Simulation summary

Compound & Space group & System & Functional & Remark & Result & expt. \\
\hline
amorphous B2O3 on GaSb & - & - & r²SCAN with hybrid band edges & a learned potential made the glass; this method failed its lab check & conduction band offset (CBO, barrier for electrons) 4.149 eV; valence band offset (VBO, barrier for holes) 5.718 eV & - \\
Ta2Se3 (tantalum selenide) & C2/m & - & hybrid DFT (HSE06) & - & computed energy gap 0.00 eV & - \\
cubic Dy2O3 & - & dysprosium-site arsenic, Wyckoff site 8a, x = 0, y = 0, z = 0 & r²SCAN with HSE06 band edges & - & zero-phonon line energy E_ZPL for capture of a hole by the defect with charge -2 3.91 eV; Franck–Condon shift for hole capture at charge -2 1.09 eV; average phonon energy for hole capture in charge state -2 45 meV; S (Huang–Rhys, lower bound) for h⁺ capture at q = -2 24.2; classical barrier ΔEb for non-radiative hole capture in the -2 charge state 1.83 eV; vertical emission energy for radiative hole capture by the -2 state 2.82 eV & - \\
SrSn3S4 (strontium tin sulfide) & Pm & - & r²SCAN+rVV10 shifted to the HSE06 gap & - & computed absorption edge offset above Eg 0.07 eV; E_onset (direct absorption, α = 10/μm) 2.31 eV; direct-transition absorption coefficient α(589 nm) 5.1 per μm; maximum theoretical PV efficiency for a 0.5-micrometer-thick absorber (direct absorption only) 28.0 % & - \\
Ba2Pt4InSn3 & P-4m2 & - & DFT (r2SCAN) & - & EFG tensor eigenvalue Vzz for Ba 1.79 ×10²¹ V/m²; asymmetry parameter of the electric field gradient at Ba 0.72; abs(CQ) for Ba 10.2 MHz; highest nuclear quadrupole resonance frequency of barium 5.53 MHz; EFG tensor eigenvalue Vzz for In 1.15 ×10²¹ V/m²; asymmetry parameter of the electric field gradient at In 0.00 & - \\
intermetallic Ca4In3 & R-3 & - & DFT (r2SCAN) & - & unscreened Drude plasma energy 2.72 eV; lowest plasmon frequency 11.11 eV; plasmonic FOM (−Re ε/Im ε) at 633 nm 0.57; fraction of incident sunlight absorbed by an opaque specimen 35 %; daylight transmittance of a 10 nm film 34 %; hyperbolic bandwidth 0.00 eV & - \\
intermetallic CoIr & Pnma & - & DFT (r2SCAN) & - & d(log moment)/d(log volume) 1.65; bulk modulus (K) 266 GPa & - \\
Rb2Pd3S4 (rubidium palladium sulfide) & Fmmm & - & DFT (r2SCAN) & - & rms vibrational amplitude of Rb in the a direction at 298 K 0.180 Å; u_rms(Rb) along b at 298 K 0.178 Å; root mean square atomic displacement (Rb, ∥ c, 298 K) 0.177 Å; rms vibrational amplitude of Pd in the a direction at 298 K 0.126 Å; u_rms(Pd) along b at 298 K 0.110 Å; root mean square atomic displacement (Pd, ∥ c, 298 K) 0.152 Å & - \\
Ba2OTe & P4/nmm & - & DFT (PBEsol) & - & volume per atom 30.9 Å³ per atom & volume 31.49 Å³/atom (200 K, diffraction) \\
intermetallic MnCo7 & Fm-3m & 6 GPa & PBEsol+DMFT & - & maximum dynamically screened moment of a d shell in the paramagnetic state 1.945 Bohr magnetons; largest instantaneous d-shell magnetic moment 2.682 Bohr magnetons; ratio of the quasiparticle effective mass to the band mass 2.228 & - \\
K2Re3Se6 (potassium rhenium selenide) & C2/c & - & hybrid DFT (HSE06) & - & computed energy gap 1.95 eV & - \\
BaCa3O4 (barium calcium oxide) & P63/mmc & - & DFT (r2SCAN) & - & volume per atom 15.8 Å³ per atom & - \\